| Crystal | Space group | Case | Method | Remark | Result | expt. |
|---|---|---|---|---|---|---|
| MnFe2Ga3 | Cmmm | - | r²SCAN | - | shear modulus 66 GPa; Young's modulus 169 GPa | - |
| In₀.₂₃₃La₀.₇₆₇Te | Fm3̄m, No. 225 | random-alloy phase | r2SCAN+rVV10 | - | volume 34 Å³ per atom | - |
| AgIn₁₂Bi₃ | P4/mmm, No. 123 | - | r²SCAN | - | states at the Fermi level per eV per atom of its element (Ag 4d) 0.047; states at the Fermi level per eV per atom of its element (In 5s) 0.13; states at the Fermi level per eV per atom of its element (In 5p) 0.26; states at the Fermi level per eV per atom of its element (Bi 6s) 0.030; states at the Fermi level per eV per atom of its element (Bi 6p) 0.53 | - |
| zinc-blende ZnTe | - | [111] axis strained uniaxially by +0.8% | GGA-PBEsol | - | calculated band gap 1.2 eV | unstrained ZnTe (cubic, F-43m): band gap = 2.26 eV (300 K) |
| GaSi₃C₃N | Pm, No. 6 | - | r²SCAN | - | rms displacement along one axis at 298 K (Ga) 0.054 Å; rms displacement along one axis at 298 K (Si) 0.050 Å; rms displacement along one axis at 298 K (C) 0.055 Å; rms displacement along one axis at 298 K (N) 0.056 Å | - |
| W₂CrTe₄Se₂ | P3m1, No. 156 | - | N12-SX | - | net magnetic moment 0.2 μB per atom | - |
| Ir contact to diamond(111) | - | - | r2SCAN with HSE06 band edges | this method failed its lab check | electron barrier 4.57 eV; hole barrier 0.73 eV | - |
| Sc₈FeAl₂ | C2/m, No. 12 | - | r²SCAN | - | plasma frequency 1.69 eV; rms Fermi velocity 1.83 ×10⁵ m/s; resistivity times mean free path 33.5 ×10⁻¹⁶ Ω m²; lowest plasma frequency 1.34 eV; highest plasma frequency 1.91 eV; resistivity times mean free path along best axis 26.8 ×10⁻¹⁶ Ω m² | - |
| VMnAl₂ | F4̄3m, No. 216 | - | r2SCAN+SOC | - | orbital moments (spins along a, V) -0.019 μB; orbital moments (spins along a, Mn) 0.007 μB | - |
| BaMg₃In₂ | P6₃/mmc, No. 194 | - | r²SCAN | - | mean interband ε2 from 800 to 2500 nm 34 | - |
| Ca₃Ru₄Ge₄ | I4̄3m, No. 217 | - | r²SCAN | - | colour CIELAB (L*) 71; colour CIELAB (a*) 0.00; colour CIELAB (b*) 8; colour CIELAB (C*) 8 | - |
| AuOCl | R3̄, No. 148 | - | r²SCAN | - | energy above hull 0.0 meV/atom; cohesive energy 2.81 eV/atom; density 7.08 g/cm³; formation energy with spin-orbit coupling -0.320 eV/atom | - |
| La₃CuSnSe₇ | P6₃, No. 173 | Mg at the Cu position (Mg_{Cu}) | r2SCAN+rVV10 with HSE06 band edges | - | transition level above valence band (+1/0) 2.15 eV; transition level below conduction band (+1/0) 0.03 eV | - |
| BaRhWO6 | P312 | - | MACE-MPA-0 (machine-learned potential) | - | lowest optical phonon at the zone centre (negative if imaginary) 75.34 cm⁻¹ | - |
| C₁₂H₁₈ClNO₂ | P2₁, No. 4 | - | r2SCAN+rVV10 | - | nearest neighbours (H–N) 1.04 Å; nearest neighbours (C–H) 1.08 Å; nearest neighbours (C–O) 1.21 Å; nearest neighbours (C–C) 1.39 Å; nearest neighbours (H–Cl) 2.09 Å | - |
| BaScSb | I4/mmm, No. 139 | - | r2SCAN+rVV10 | - | states at Fermi level with spin-orbit coupling 0.65 per eV per atom | - |
| Sc₅Ni₄Ga | P4/mmm, No. 123 | - | r²SCAN | - | interband ε2 (3 eV) 13; interband ε2 (5 eV) 9.7 | - |
| Pu | Fddd, No. 70 | (0 1 0)-oriented surface, film 9.7 angstroms in thickness | v2-sregTM | - | work function 3.3 eV | - |
| Mg2SnS4 | Pnma | Sn on S's site, site 8d at 0.17 0.5 0.24 | HSE | - | transition level above valence band (+4/+3) 0.10 eV; transition level below conduction band (+4/+3) 3.14 eV; transition level above valence band (+3/+2) 0.72 eV; transition level below conduction band (+3/+2) 2.52 eV; transition level above valence band (+2/+1) 2.05 eV; transition level below conduction band (+2/+1) 1.19 eV | - |
| CaCrP2O7 | P-1 | at 300 K | r2SCAN+U | - | frequency below which heat is carried (50%) 74 cm-1; frequency below which heat is carried (90%) 229 cm-1 | - |
| CaFeTeO6 | P312 | spins up-up-down | GGA-PBEsol | - | mean distance to the nearest neighbour 1.939 Å | - |
| K2HgSnSe4 | I-42m | - | strained cells' levels (r2SCAN, without spin-orbit coupling) | - | holes' deformation potential 0.7 eV | - |
| perovskite YVO₃ | Pnma, No. 62 | Br at the O position (Br_{O}) (4-fold site), site fraction 1/24 | r2SCANh | doubtful | calculated widest gap near the Fermi level 0.621 eV | undoped YVO3 (orthorhombic perovskite, G-type spin and C-type orbital order, Pnma): band gap = 1.5 eV (single crystal, 10 K, reflectivity with Kramers-Kronig analysis) |
| SnF₄ | C2/c, No. 15 | under an applied pressure of 4 GPa | vdW-DF | - | volume 12 Å³ per atom | SnF4 (I4/mmm) at ambient pressure: volume = 13.01 Å³/atom (diffraction) |